First-principles data

When CsRbMg2F6 (space group #225) is calculated with r2SCAN, the volume is 14.0 Å³ per atom.

We ran r2SCAN+rVV10 on Zn2(NH2)Br3 (space group #7) and found that its volume is 19.4 Å³ per atom.

When AlSnSbO6 (space group #149) is calculated with r2SCAN, the volume is 10.7 Å³ per atom.

We ran PBEsol on CaMoO3 (space group #62) and found that its volume is 11.6 Å³ per atom. In experiments on CaMoO3 (Pnma), the volume is 11.84 Å³/atom (diffraction).

We ran r2SCAN on Na5YO4 (space group #71) and found that its volume is 14.2 Å³ per atom.

We ran PBE on PdSi (space group #198) and found that its volume is 14.5 Å³ per atom. Experiment gives PdSi (Pnma) a volume of 14.51 Å³/atom (diffraction).

When wurtzite AlN is calculated with PET-OMat-S (machine-learned potential), the volume is 10.6 Å³ per atom. In the lab, it shows a volume of 10.43 Å³/atom (diffraction).

When FeNiSi2 (space group #1) is calculated with r2SCAN, the volume is 10.8 Å³ per atom.

We ran r2SCAN on YNiPt3Cu (space group P-6m2) and found that its volume is 16.5 Å³ per atom.

When Na2MnI4 (space group #121) is calculated with r2SCAN, the volume is 46.0 Å³ per atom.

When LiV2Br2Cl4 (space group #34) is calculated with r2SCAN, the volume is 21.9 Å³ per atom.

When TiNb2B4 (space group #71) is calculated with r2SCAN, the volume is 10.2 Å³ per atom.

We ran HSE06 on BaS2O7 (space group #2) and found that its volume is 17.1 Å³ per atom.

We ran PBEsol on Sr4H4BrCl3 (space group #107) and found that its volume is 19.4 Å³ per atom.

When NaTl-type LiZn (space group Fd-3m) is calculated with PBE, the volume is 14.6 Å³ per atom. When it is measured, the volume is 15.14 Å³/atom (diffraction).

When hcp Re (biaxially strained by +1.2% in the (0001) plane) is calculated with AM05, the volume is 14.7 Å³ per atom. In the lab, unstrained Re (P63/mmc) shows a volume of 14.71 Å³/atom (diffraction).

We ran r2SCAN+rVV10 on wolframite InTaO4 and found that its volume is 12.0 Å³ per atom. As measured, it has a volume of 11.98 Å³/atom (diffraction).

We ran r2SCAN on LaCd2SbO6 (space group Pc) and found that its volume is 13.4 Å³ per atom.

We ran r2SCAN+rVV10 on BaHf2S4 (space group #10) and found that its volume is 24.2 Å³ per atom.

We ran r2SCAN on CsBa3SiCl3 (space group #221) and found that its volume is 37.0 Å³ per atom.

We ran PET-OMat-S (machine-learned potential) on Cd2HgSSe2 (space group I-4m2) and found that its volume is 28.9 Å³ per atom.

We ran r2SCAN on MgCuP (space group #62) and found that its volume is 14.7 Å³ per atom.

When CdZnS2 (space group #115) is calculated with Stillinger-Weber (force field), the volume is 22.2 Å³ per atom.

When ZB InP is calculated with r2SCAN, the volume is 25.8 Å³ per atom. In experiments on InP (F-43m), the volume is 25.03 Å³/atom (diffraction).

When D022 TaAl3 (9 GPa) is calculated with EAM (force field), the volume is 15.6 Å³ per atom. Experimentally, TaAl3 (I4/mmm) at ambient pressure has a volume of 15.75 Å³/atom (293 K, diffraction).

When LuScCo6B4 (space group #191) (non-spin-polarized) is calculated with r2SCAN, the volume is 10.2 Å³ per atom.

When TiAs (space group #194) is calculated with r2SCAN, the volume is 17.3 Å³ per atom.

We ran PBE on Pd (space group #225) and found that its volume is 15.3 Å³ per atom. When it is measured, the volume is 14.71 Å³/atom (diffraction).

We ran PBE+D3(BJ) on 2H-SnS2 (space group P-3m1) (-2% biaxial strain in the (0001) plane) and found that its volume is 22.0 Å³ per atom.

When KSbCl6 (space group C2/c) is calculated with r2SCAN+rVV10, the volume is 26.6 Å³ per atom.

When NbMoO5(OH) (space group #4) is calculated with r2SCAN, the volume is 11.2 Å³ per atom.

When TaO(PO4) (space group #40) is calculated with r2SCAN, the volume is 11.8 Å³ per atom. Experiment gives TaO(PO4) (P21/c) a volume of 14.08 Å³/atom (diffraction).